First-principles data

KBaBiO₄ [I4mm] by r2SCAN => average partial charge on potassium by Bader partitioning 0.84 e, average partial charge on barium by Bader partitioning 1.59 e, average partial charge on bismuth by Bader partitioning 2.57 e, average partial charge on oxygen by Bader partitioning -1.25 e
PdAgAuAl [P4mm] by r2SCAN => EFG tensor eigenvalue V_zz for Pd 2.31 ×10²¹ V/m², (V_xx − V_yy)/V_zz at the Pd site 0.00, size of the Pd NMR quadrupolar coupling C_Q 36.9 MHz, highest Pd NQR frequency 11.1 MHz, EFG tensor eigenvalue V_zz for Ag -1.83 ×10²¹ V/m², (V_xx − V_yy)/V_zz at the Ag site 0.00
2H-AgCoO₂, at 300 K by r²SCAN+U => lattice thermal conductivity κ_L 81 W/m·K, phonon thermal conductivity of the isotopically pure crystal 82 W/m·K, lattice thermal conductivity including grain-boundary scattering (100 nm grains) 42 W/m·K, thermal diffusivity of the lattice 29 mm²/s, isochoric heat capacity Cv 2.78 MJ/(m³ K), heat-capacity-weighted anharmonic phonon linewidth as a percentage of frequency 0.40
Na₄SrAs₂ [R3̄m] by PET-MAD-S 1.6 (machine-learned potential) => C44 16.66 GPa, Hill-averaged Poisson ratio 0.236, speed of sound (longitudinal, polycrystalline) 4.145 km s⁻¹, aggregate shear-wave velocity V_S 2.436 km s⁻¹, θ_D^el 273.5 K
BaMn₂OTe₂ [Imm2] by r²SCAN+rVV10 => shear modulus μ 22 GPa, tensile modulus 56 GPa
Mg7Ag3 [C2/m] by r2SCAN => cell volume per atom 19.6 A^3/atom
HgZn3Se4 [P-43m], on the lattice of HgZn3S4 by PBEsol (remark: without LO-TO splitting) => ω_max(Γ) 278 cm^-1
wurtzite ZnSe [P63mc] by r²SCAN+rVV10 => cell volume per atom 22.4 A^3/atom [observed: volume = 22.39 Å³/atom (diffraction)]
AuSeO₃ [P1̄] by r²SCAN+rVV10 => energy above the ground-state hull 33 meV per atom, atomisation energy per atom 3.51 eV per atom, crystal density 7.07 g/cc, energy of formation including the spin-orbit interaction -0.500 eV per atom
TiGe [Cmcm] by r²SCAN+rVV10 => cell volume per atom 15.8 A^3/atom
TiVWMo [F4̄3m] by r2SCAN => Drude plasma frequency 4.47 eV, Fermi-surface rms average of v_F 3.80 ×10⁵ m/s, interconnect figure of merit ρλ 10.1 ×10⁻¹⁶ Ω m²
MgBe₂S₃ [Cc], positive charge carriers (holes) by r²SCAN + SOC => Seebeck coefficient S at room temperature and doping concentration 1e+18 cm⁻³ 564 μV/K, Seebeck coefficient S at room temperature and doping concentration 1e+19 cm⁻³ 369 μV/K, Seebeck coefficient S at room temperature and doping concentration 1e+20 cm⁻³ 198 μV/K, Seebeck coefficient S at room temperature and doping concentration 1e+21 cm⁻³ 87 μV/K
NaMgAgF₆ [P312] by r2SCAN (remark: doubtful: the cells may be in different spin or electronic states, so their differences needn't come from the stated change) => wavenumber of the lowest-lying optical phonon at the Brillouin zone centre (negative if imaginary) -142.3 cm^-1
Ba₃InSe₄Cl [I4/mcm] by r²SCAN+rVV10 => EFG tensor eigenvalue V_zz for Cl -1.20 ×10²¹ V/m², (V_xx − V_yy)/V_zz at the Cl site 0.00, size of the Cl NMR quadrupolar coupling C_Q 2.37 MHz, highest Cl NQR frequency 1.18 MHz
CaAgScSe₃ [P2₁/m] by r²SCAN + SOC => E_g (r2SCAN+SOC) 0.77 eV
Fr2KLuCl6 [Fm-3m] by r²SCAN+rVV10 => energy separation between the two highest valence bands 0.00 eV